Calculated properties

When Al1 Ga1 In1 N3 (P3m1) (-1.6% biaxial strain parallel to (0001)) is calculated with PBEsol, the G$_{Hill}$ is 82.12 GPa, the E$_{VRH}$ is 214.7 GPa, the single-crystal elastic constant C11 is 321.4 GPa, the single-crystal elastic constant C12 is 125.7 GPa and the single-crystal elastic constant C13 is 97.90 GPa. When tetragonal GeO$_{2}$ is calculated with PBEsol, the G$_{Hill}$ is 131.1 GPa, the E$_{VRH}$ is 330.2 GPa, the single-crystal elastic constant C11 is 289.3 GPa, the single-crystal elastic constant C12 is 172.1 GPa and the single-crystal elastic constant C13 is 167.5 GPa. In experiments on it, the shear modulus is 150 GPa (tetragonal, isotropic average), the Young's modulus is 378 GPa (tetragonal), the C11 is 337.2 GPa (single crystal, ultrasonics), the C12 is 188.2 GPa (single crystal, ultrasonics) and the C13 is 187.4 GPa (single crystal, ultrasonics). We ran PET-MAD-S 1.6 (machine-learned potential) on TaSiC2 (P3m1) and found that its G$_{Hill}$ is 110.5 GPa, its E$_{VRH}$ is 281.7 GPa, its single-crystal elastic constant C11 is 366.5 GPa, its single-crystal elastic constant C12 is 92.45 GPa, its single-crystal elastic constant C13 is 137.8 GPa and its single-crystal elastic constant C33 is 421.4 GPa. When rhombohedral Ni$_{3}$S$_{2}$ is calculated with PET-OMAD-S (machine-learned potential), the G$_{Hill}$ is 59.67 GPa, the E$_{VRH}$ is 157.2 GPa, the single-crystal elastic constant C11 is 241.0 GPa, the single-crystal elastic constant C12 is 135.9 GPa, the single-crystal elastic constant C13 is 81.57 GPa and the single-crystal elastic constant C33 is 218.7 GPa. We ran PET-OMat-S (machine-learned potential) on NiFePdCo (P31m) and found that its G$_{Hill}$ is 73.71 GPa, its E$_{VRH}$ is 170.1 GPa, its highest phonon frequency at q = 0 for the cell used in the calculation is 272.0 1/cm and its enthalpy of mixing ΔH$_{mix}$ from the P$\bar{6}$m2 end members NiFe$_{2}$Co and NiPd$_{2}$Co is -31.37 meV atom⁻¹. When ordered CdSe$_{0.75}$S$_{0.25}$ (P$\bar{4}$3m) is calculated with PET-OMAD-S (machine-learned potential), the G$_{Hill}$ is 14.52 GPa, the E$_{VRH}$ is 39.94 GPa, the highest phonon frequency at q = 0 for the cell used in the calculation is 251.9 1/cm, the enthalpy of mixing ΔH$_{mix}$ from the F$\bar{4}$3m end members CdS and CdSe is 3.798 meV atom⁻¹, the Hill-averaged Poisson ratio is 0.375 and the speed of sound (longitudinal, polycrystalline) is 3.645 km/s. We ran PBEsol on ordered Ga$_{0.5}$Al$_{0.5}$N (P4/mmm) and found that its G$_{Hill}$ is 182.7 GPa, its E$_{VRH}$ is 440.1 GPa, its single-crystal elastic constant C11 is 543.7 GPa, its single-crystal elastic constant C12 is 27.20 GPa and its single-crystal elastic constant C13 is 174.2 GPa. We ran PBEsol on NaNCO (R3m) and found that its G$_{Hill}$ is 5.40 GPa, its E$_{VRH}$ is 15.20 GPa, its single-crystal elastic constant C11 is 35.44 GPa, its single-crystal elastic constant C12 is 12.53 GPa and its single-crystal elastic constant C13 is 20.68 GPa. When C1 Hf1 Zr1 (R3m) is calculated with SevenNet-l3i5 (machine-learned potential), the G$_{Hill}$ is 43.45 GPa, the E$_{VRH}$ is 116.3 GPa, the single-crystal elastic constant C11 is 235.5 GPa, the single-crystal elastic constant C12 is 99.78 GPa, the single-crystal elastic constant C13 is 62.24 GPa and the single-crystal elastic constant C33 is 182.1 GPa. When Mo3 Ta2 (R$\bar{3}$m) is calculated with EAM (force field), the G$_{Hill}$ is 98.07 GPa, the E$_{VRH}$ is 257.7 GPa, the single-crystal elastic constant C11 is 368.9 GPa, the single-crystal elastic constant C12 is 169.4 GPa, the single-crystal elastic constant C13 is 159.9 GPa and the single-crystal elastic constant C33 is 363.3 GPa. We ran PET-OMAD-S (machine-learned potential) on cubic BaSnO$_{3}$ (Pm$\bar{3}$m) (under 20 GPa pressure) and found that its G$_{Hill}$ is 127.2 GPa, its E$_{VRH}$ is 324.6 GPa, its single-crystal elastic constant C11 is 440.4 GPa, its single-crystal elastic constant C12 is 142.7 GPa, its single-crystal elastic constant C44 is 114.5 GPa and its Hill-averaged Poisson ratio is 0.276. As measured, BaSnO3 (cubic, Pm-3m) at ambient pressure has a shear modulus of 99.9 GPa (ceramic, 298 K, about 95% dense), a Young's modulus of 244 GPa (ceramic, 298 K, about 95% dense) and a Poisson's ratio of 0.22 (ceramic, 298 K, about 95% dense, derived from measured E and G). We ran PBEsol on ordered AlAs$_{0.5}$Sb$_{0.5}$ (P$\bar{4}$m2) (+1% biaxial strain parallel to (001)) and found that its G$_{Hill}$ is 33.36 GPa, its E$_{VRH}$ is 84.23 GPa, its single-crystal elastic constant C11 is 108.8 GPa, its single-crystal elastic constant C12 is 24.73 GPa and its single-crystal elastic constant C13 is 44.53 GPa.